Calculations on Tl3NiCl6 (space group P21/c) with r2SCAN+U+rVV10 yield a magnetic moment at the Ni site of 1.57 μB. Calculations on Co3Ir (space group Pm-3m) with DFT-r2SCAN yield a magnetic moment at the Co site of 2.14 μB and a magnetic moment at the Ir site of 0.84 μB. With DFT-r2SCAN, we obtain for LiAgIrF6 (space group C2/c) a magnetic moment at the Ag site of 0.06 μB and a magnetic moment at the Ir site of 0.47 μB. With DFT-r2SCAN, we obtain for NpAsS (space group P21/m, no. 11) a magnetic moment at the Np site of 3.63 μB and a magnetic moment at the S site of -0.05 μB. Calculations on Cu2MnInSe4 (space group I-42m, no. 121) with DFT-r2SCAN yield a magnetic moment at the Cu site of -0.16 μB, a magnetic moment at the Mn site of 4.11 μB and a magnetic moment at the Se site of -0.05 μB. With DFT-r2SCAN, we obtain for Ce3CuGeS7 (space group P63) a magnetic moment at the Ce site of 0.99 μB. With DFT-r2SCAN, we obtain for CrPa8S17 (space group C2/m, no. 12) a magnetic moment at the Cr site of 2.94 μB. Calculations on PdF3 (space group R-3c) with DFT-r2SCAN yield a magnetic moment at the Pd site of 0.69 μB and a magnetic moment at the F site of 0.07 μB. Experiment gives PdF3 (R-3) an ordered moment of 1.75 μB (powder, for Pd, neutron diffraction). With DFT-r2SCAN, we obtain for Ca2MgNpO6 (space group P21/c, no. 14) a magnetic moment at the Np site of 1.00 μB. Calculations on Sr4CrTa3O12 (space group Im-3m, no. 229) with r2SCAN+U yield a magnetic moment at the Cr site of 2.26 μB and a magnetic moment at the Ta site of -0.23 μB. With DFT-r2SCAN, we obtain for MoMnIr6 (space group P4/mmm, no. 123) a magnetic moment at the Mo site of 0.18 μB and a magnetic moment at the Mn site of 3.70 μB.